First-principles data

When Sc₇Ti₂TaN₁₀ (No. 10) is calculated with r2SCAN, the volume is 10.8 Å³/atom.
We ran BEEF-vdW on TaWRu4Rh2 (P4/mmm) and found that its volume is 14.7 Å³/atom.
When Ba₂Pd₅Sb₄ (No. 69) is calculated with r²SCAN+rVV10, the volume is 24.4 Å³/atom.
When Ba2PbSc4O9 (R-3m) is calculated with MACE-MPA-0+D3(BJ) (machine-learned potential), the volume is 14.4 Å³/atom.
We ran r2SCAN on Ni5Be4Si2 (P-3m1) and found that its volume is 9.8 Å³/atom.
We ran HSE06+D3(BJ) on InGaS3 (Cmc21) and found that its volume is 21.5 Å³/atom.
When CaYPt₂ (No. 5) is calculated with BEEF-vdW, the volume is 23.1 Å³/atom.
We ran BLYP on Zn₂ZrO₄ (No. 74) and found that its volume is 12.7 Å³/atom.
We ran r²SCAN+rVV10 on Au₂BiSb₃ (No. 148) and found that its volume is 25.7 Å³/atom.
When AlPtS₂ (No. 166) is calculated with OFR2, the volume is 17.6 Å³/atom.
We ran PBEsol on Ca2CuAl3 (R-3m) and found that its volume is 19.6 Å³/atom.
When Tl2Te3 (Cc) is calculated with r²SCAN+rVV10, the volume is 34.9 Å³/atom. When it is measured, the volume is 32.91 Å³/atom (diffraction).
When LaNi₂P₂ (No. 139) is calculated with PET-OMat-S (machine-learned potential), the volume is 15.6 Å³/atom. Experiment gives it a volume of 15.47 Å³/atom (diffraction).
When CsAmW₂O₈ (No. 15) is calculated with r2SCAN, the volume is 14.3 Å³/atom.
When cubic BaZrO₃ is calculated with B3LYP, the volume is 15.2 Å³/atom. Experimentally, it has a volume of 14.73 Å³/atom (diffraction).
When TiRhGe (No. 46) is calculated with r2SCAN, the volume is 14.9 Å³/atom.
We ran PBEsol on roquesite (CuInS₂) ((001) biaxial strain, ε = -1.5%) and found that its volume is 20.5 Å³/atom. When unstrained CuInS2 (I-42d) is measured, the volume is 21.22 Å³/atom (diffraction).
When ZnWSiN₄ (No. 7) is calculated with r2SCAN, the volume is 13.1 Å³/atom.
We ran HSE06 on Rb₂Al₂BiAsH₂ (No. 6) (-1.6% [010] uniaxial strain) and found that its volume is 25.9 Å³/atom.
We ran PBEsol+D3(BJ) on AgLi2LaP2 (P-3m1) (-3% uniaxial strain along [0001]) and found that its volume is 16.5 Å³/atom.
We ran PBEsol on SrPo₄Te₃ (No. 221) and found that its volume is 34.9 Å³/atom.
When CoPd5 (Cmmm) (at 5 GPa) is calculated with MEAM (force field), the volume is 13.7 Å³/atom.
We ran SevenNet-0 (machine-learned potential) on PbBiO₂F (No. 11) and found that its volume is 19.0 Å³/atom.
We ran r²SCAN-L on Al₂Cu (No. 139) and found that its volume is 14.2 Å³/atom. In the lab, Al2Cu (I4/mcm) shows a volume of 14.96 Å³/atom (diffraction).